DFT results

crystal, space group, case, theory, remark, highest-frequency Γ mode without LO–TO splitting [cm-1], lab value
CrFe5Zn2, "I4/mmm, tetragonal", -, GGA-PBEsol, doubtful; without LO-TO splitting, 278, -
3R-tantalum(IV) sulfide, -, [0001] axis strained uniaxially by -3%, HSE06+D3(BJ), without LO-TO splitting, 430, "unstrained TaS2 (2H, P63/mmc): highest zone-centre phonon 400 cm⁻¹ (Raman spectroscopy)"
Li2TlCl3, "Immm, orthorhombic", -, HSE, without LO-TO splitting, 339, -
Cd4Al6MoO16, "I-43m, cubic", -, r²SCAN, has imaginary modes; without LO-TO splitting, 964, -
BaPt2Zn2, "I4/mmm, tetragonal", at 2 gigapascals, r²SCAN, without LO-TO splitting, 176, -
NaCd2AlTe4, "I-42m, tetragonal", -, GGA-PBEsol, without LO-TO splitting, 307, -
In4SnO8, C2/m, -, r²SCAN, without LO-TO splitting, 715, -
zircon-type lutetium vanadate, -, -, GGA-PBEsol, without LO-TO splitting, 908, highest zone-centre phonon 899 cm⁻¹ (Raman)
Cs2InBiCl6, "Fm-3m, cubic", -, HSE, without LO-TO splitting, 251, -
chalcopyrite cadmium germanium diphosphide, -, -, PET-OMAD-S (machine-learned potential), without LO-TO splitting, 373, -
Zr7Cr, "Cmmm, orthorhombic", -, HSE, without LO-TO splitting, 214, -
Al4GeO8, "C2/m, monoclinic", [100] axis strained uniaxially by -1%, GGA-PBEsol, without LO-TO splitting, 877, -
Ag2ZnGeS2Te2, "Fmm2, orthorhombic", -, r²SCAN, without LO-TO splitting, 311, -
PdSn2, "Pnnm, orthorhombic", -, GGA-PBEsol, without LO-TO splitting, 195, -
In2TeS, "Pmn2_1, orthorhombic", -, PET-OMAD-S (machine-learned potential), without LO-TO splitting, 276, -
Ti3CuAl2, P4/mmm, -, EAM (force field), without LO-TO splitting, 287, -
Sr2MnTeO6, "I4/m, tetragonal", -, r2SCAN+U, has imaginary modes; without LO-TO splitting, 686, -
Rb2WOCl5, "I4mm, tetragonal", [001] axis strained uniaxially by +1.5%, GGA-PBEsol, without LO-TO splitting, 948, -
BaAuZn2Si, "I4mm, tetragonal", -, GGA-PBEsol, without LO-TO splitting, 263, -
NiCu2, I4/mmm, -, GGA-PBEsol, without LO-TO splitting, 261, -
Zr8AgAuIn2, "C2/m, monoclinic", "(001) biaxial strain, ε = +2%", PET-MAD-S 1.6 (machine-learned potential), doubtful: it relaxed to a cell whose proportions differ from the given one's by over 8%; without LO-TO splitting, 202, -
CdHgS2, R3m, at 6 GPa, r²SCAN, without LO-TO splitting, 328, -
Mg3Cd2ZnS6, "P-4m2, tetragonal", -, PET-MAD-S 1.6 (machine-learned potential), without LO-TO splitting, 406, -
InAl4P3As2, I-4m2, -, DFT-LDA, without LO-TO splitting, 449, -